At the r2SCAN+rVV10 with HSE06 band edges level, the orthorhombic Bi2TeO5(100)/tetragonal SnF4(001) heterointerface shows a VBO (Bi2TeO5 − SnF4) of 4.94 eV and a CBO (Bi2TeO5 − SnF4) of 2.49 eV.
At the HSE06 hybrid DFT level, HfTaPt10 [C2/m] (-3% biaxial strain in the (001) plane) (remark: doubtful) shows a strain energy per atom of 25.42 meV atom⁻¹.
At the r2SCAN+U level, orthorhombic Li2Ti2(PO4)3 [#60] shows a cell volume per atom of 11.9 Å^3/atom. Experiment gives it a volume of 11.79 Å³/atom (290 K, diffraction).
At the HSE06 + SOC level, holes in CdSiSb2 [I-42d] shows a peak relaxation-time-normalized power factor at room temperature of 4.8 ×10¹⁰ W/(m K² s), a peak relaxation-time-normalized power factor at 600 K of 16 ×10¹⁰ W/(m K² s) and a peak relaxation-time-normalized power factor at 900 K of 32 ×10¹⁰ W/(m K² s).
According to r2SCAN meta-GGA, monoclinic Li3Nb3Mo4B20 [#10] has a ΔH_f of -0.48 eV per atom.
According to r2SCAN+DMFT at 600 K with a fixed double counting, paramagnetic, tetragonal YFe2GeSi [#107] (double counting: fixed, bands: r2scan, kelvin: 600) has a DMFT gap in the paramagnetic phase of 0.0 eV, a largest PM-state long-lived site magnetic moment along one axis calculated with DMFT of 1.23 Bohr magnetons and a largest unscreened (instantaneous) local moment along one axis within DMFT of 2.07 Bohr magnetons.
At the r2SCAN meta-GGA level, hexagonal La3CuAl3Sn2 [#189] shows a lanthanum 5d occupation number per atom of 2.3, a normalized first moment of the occupied La 5d projected density of states about E_F of -2.07 eV, a lanthanum 4f occupation number per atom of 0.1, a normalized first moment of the occupied La 4f projected density of states about E_F of -1.52 eV, a copper 3d occupation number per atom of 9.7 and a normalized first moment of the occupied Cu 3d projected density of states about E_F of -3.36 eV.
At the r2SCAN meta-GGA level, V_{O}^{0} in monoclinic In2Ti2O7 [#12] (under O-rich conditions, 8j site with fractional coordinates 0.23, 0.17, 0.21) shows an unrelaxed defect formation energy of 5.25 eV and a change in total magnetic moment of 0.0 Bohr magnetons.